DFT results

Within LDA, Fe3Ge (Pm-3n) is found to have a density of states within about 0.4 eV of the Fermi level of 0.897 states/eV per atom, a spin polarisation near the Fermi level of 2.57 %, a largest spin moment on one atom of 2.036 μB, a magnetocrystalline anisotropy (positive for an easy axis) of 0.000 meV/atom, a magnetocrystalline anisotropy per volume (positive for an easy axis) of 0.000 MJ/m³ and an orbital moment of the most magnetic element of 0.051 μB. Experimentally, Fe3Ge (Pm-3m) has an ordered moment of 2.2 μB (for Fe, magnetization and Mossbauer spectroscopy). Within r²SCAN, the point defect V_Au[0] (next to 9 Au and 3 In) in Au2Ag2In (R3m) (35-atom simulation cell) is found to have a density of states within about 0.4 eV of the Fermi level of 0.313 states/eV per atom. Ge6Si5C3 (Cm) was studied in GGA-PBEsol, where its density of states within about 0.4 eV of the Fermi level equals 0.093 states/eV per atom. The point defect Ge_Al (next to 1 Ni and 7 Ru) in Ru6NiAl7 (R-3) (1/14 substitution) was studied in SOGGA, where its density of states within about 0.4 eV of the Fermi level equals 0.653 states/eV per atom. TaPt4Se10 (C2/m) was studied in MVS, where its density of states within about 0.4 eV of the Fermi level equals 0.342 states/eV per atom. Mo2WPt6Cu3 (Cmmm) ((001) biaxial strain, ε = -1%) was studied in r²SCAN, where its density of states within about 0.4 eV of the Fermi level equals 0.531 states/eV per atom, its energy relative to the unstrained cell equals 3.156 meV/atom and its mean in-plane stress, positive in tension equals -3.605 GPa. Within r²SCAN, Zn substituting for Ni in MoPt3Ni3 (P63/m) (1 in 12) is found to have a density of states within about 0.4 eV of the Fermi level of 0.895 states/eV per atom. The point defect W_Ti (site 2 of 3) in HfTi3N4 (C2/m) (1/18 substitution) was studied in GGA-PBEsol, where its density of states within about 0.4 eV of the Fermi level equals 0.393 states/eV per atom. Within HISS, the point defect Al_La[0] (7-fold site) in La2AlSi (Pmc21) (32-atom simulation cell) is found to have a density of states within about 0.4 eV of the Fermi level of 0.606 states/eV per atom. The point defect V_Rh[0] in Rh4ZnGe2 (P4/mmm) (28-atom simulation cell) was studied in r²SCAN, where its density of states within about 0.4 eV of the Fermi level equals 0.347 states/eV per atom. Within GGA-PBEsol, Ni2Co8Pt (C2/m) is found to have a density of states within about 0.4 eV of the Fermi level of 1.125 states/eV per atom, a spin polarisation near the Fermi level of -60.19 % and a largest spin moment on one atom of 1.710 μB. Within LDA, the point defect N_i[0] in Ba6In2O (P21/c) (36-atom simulation cell) is found to have a density of states within about 0.4 eV of the Fermi level of 0.893 states/eV per atom.